{"formula": "K2S", "sg": "Fm-3m", "xc": "r²SCAN-L", "E_form [eV per atom]": -1.22, "experimental value": "formation enthalpy = -380.6 kJ/mol, or -1.315 eV/atom (powder, 298.15 K, National Bureau of Standards selected value from evaluated thermochemical measurements)"}
{"formula": "(NH4)2PuCl6", "sg": "Fm-3m", "xc": "r²SCAN+rVV10", "main component V_zz of the EFG tensor at N [×10²¹ V/m²]": -0.055, "asymmetry parameter of the electric field gradient at N": 0.00, "magnitude of the N quadrupole coupling constant [MHz]": 0.027, "max. NQR freq. (N) [MHz]": 0.020, "main component V_zz of the EFG tensor at H [×10²¹ V/m²]": 3.09, "asymmetry parameter of the electric field gradient at H": 0.00}
{"formula": "La3Pd2Cu4", "sg": "C2/m", "xc": "DFT (r2SCAN)", "E_form [eV per atom]": -0.45}
{"formula": "Ni2GeO4", "sg": "Fd-3m", "xc": "r²SCAN+U", "main component V_zz of the EFG tensor at Ni [×10²¹ V/m²]": 0.159, "asymmetry parameter of the electric field gradient at Ni": 0.02, "magnitude of the Ni quadrupole coupling constant [MHz]": 0.623, "max. NQR freq. (Ni) [MHz]": 0.311, "main component V_zz of the EFG tensor at Ge [×10²¹ V/m²]": 0.069, "asymmetry parameter of the electric field gradient at Ge": 0.00}
{"formula": "Na3In2GaO6", "sg": "C2/m", "xc": "DFT (r2SCAN)", "computed band-gap energy [eV]": 2.87}
{"formula": "ZrPt3Al2", "sg": "P63/mmc", "case": "(10-10) surface, ending in PtAl over ZrPt", "xc": "DFT (r2SCAN)", "surface formation energy [J m⁻²]": 1.91}
{"formula": "Sr5Sn2", "sg": "C2/c", "case": "(001) facet, 8.4 Å thin film", "xc": "DFT (r2SCAN)", "surface formation energy [J m⁻²]": 0.61}
{"formula": "RuAl(110) deposited on Zr-terminated SrZrO3(101) (orthorhombic perovskite structure)", "xc": "r²SCAN+rVV10", "vertical distance across the interface [angstrom]": 2.20}
{"formula": "GeSiS3", "sg": "P21/c", "case": "holes", "xc": "r²SCAN+SOC", "highest power factor normalised by the relaxation time at 300 K [×10¹⁰ W/(m K² s)]": 14, "highest power factor normalised by the relaxation time at 600 K [×10¹⁰ W/(m K² s)]": 26, "highest power factor normalised by the relaxation time at 900 K [×10¹⁰ W/(m K² s)]": 30}
{"formula": "CaNi4C", "sg": "P6/mmm", "xc": "DFT (r2SCAN)", "remark": "metallic, and in good metals electrons carry most of the heat", "Pugh's ratio B/G": 2.41, "speed of sound (longitudinal) [km/s]": 5.90, "speed of sound (transverse waves) [km/s]": 3.05, "mean acoustic wave velocity [km/s]": 3.41, "T_Debye [K]": 444, "κ_L,min [W/(m·K)]": 1.3}
{"formula": "Sc3TiC2Se2", "sg": "P3m1", "xc": "DFT (r2SCAN)", "average Bader volume of Sc [Å^3]": 10.0, "average Bader volume of Ti [Å^3]": 9.5, "average Bader volume of C [Å^3]": 17.5, "average Bader volume of Se [Å^3]": 25.0}
{"formula": "CdAlBiTe", "sg": "R3m", "xc": "r²SCAN+rVV10", "minimum Al–Te interatomic distance [angstrom]": 2.65, "minimum Al–Bi interatomic distance [angstrom]": 2.75, "minimum Cd–Te interatomic distance [angstrom]": 2.83}
{"formula": "HfZr2P", "sg": "Cmcm", "xc": "DFT (r2SCAN)", "optical dielectric constant (real part, 633 nm)": 2.2, "optical dielectric constant (imaginary part, 633 nm)": 25}
{"formula": "Ir2SnB", "sg": "Pmmn", "xc": "DFT (r2SCAN)", "magnetization M [μ_B/atom]": 0.00}
{"formula": "SrMg5Y4", "sg": "P4/mmm", "case": "Lu_Y defect (next to 8 Mg and 6 Y), on 1 of 16 sublattice sites", "xc": "DFT (r2SCAN)", "substitutional energy [eV]": 0.19}
{"formula": "Bi2VO5", "sg": "Ama2", "xc": "r²SCAN+U", "O 2p orbital occupancy per atom": 4.9, "occupied O 2p band center relative to the valence band maximum [eV]": -4.10}
{"formula": "VNi2Pt", "sg": "I4/mmm", "xc": "DFT (r2SCAN)", "L*": 86, "CIELAB a*": 1, "color parameter b*": -3, "CIELAB chroma": 3}
{"formula": "ReP2O7", "sg": "P21", "xc": "DFT (r2SCAN)", "minimum P–O interatomic distance [angstrom]": 1.51, "minimum Re–O interatomic distance [angstrom]": 2.00}
{"formula": "Y3Ru2Si3", "sg": "Cmcm", "xc": "DFT (r2SCAN)", "Fermi-level DOS projected onto Y 4d orbitals (per eV per Y atom)": 0.42, "Fermi-level DOS projected onto Ru 4d orbitals (per eV per Ru atom)": 0.44, "Fermi-level DOS projected onto Si 3p orbitals (per eV per Si atom)": 0.18}
{"formula": "yavapaiite-type BaHf(PO4)2", "xc": "DFT (r2SCAN)", "convex hull distance ΔE_hull [meV atom⁻¹]": 0.0, "atomization energy per atom [eV per atom]": 6.26, "calculated density [g/cm³]": 4.70, "energy of formation including the spin-orbit interaction [eV per atom]": -3.102}
{"formula": "wurtzite GaSb", "case": "(10-10) facet, GaSb-terminated, with GaSb beneath, from the bulk band edges", "xc": "r²SCAN+rVV10", "surface ionization energy [eV]": 4.54, "experimental value": "GaSb (F-43m): surface ionisation energy = 4.76 eV"}
{"formula": "Ra2EuWO6", "sg": "Fm-3m", "xc": "DFT (r2SCAN)", "minimum W–O interatomic distance [angstrom]": 1.94, "minimum Eu–O interatomic distance [angstrom]": 2.37, "minimum Ra–O interatomic distance [angstrom]": 3.06}
{"formula": "Cs2ZnHfS4", "sg": "C2/c", "xc": "r²SCAN+rVV10", "atomic volume [Å3/atom]": 30.1}
{"formula": "Zr2PtCu", "sg": "P2_1/m", "xc": "DFT (r2SCAN)", "elastic shear modulus [GPa]": 42.1, "Young modulus [GPa]": 115, "Poisson's ratio σ": 0.37, "calculated density [g/cm³]": 9.96, "B [GPa]": 146, "A^U": 4.6}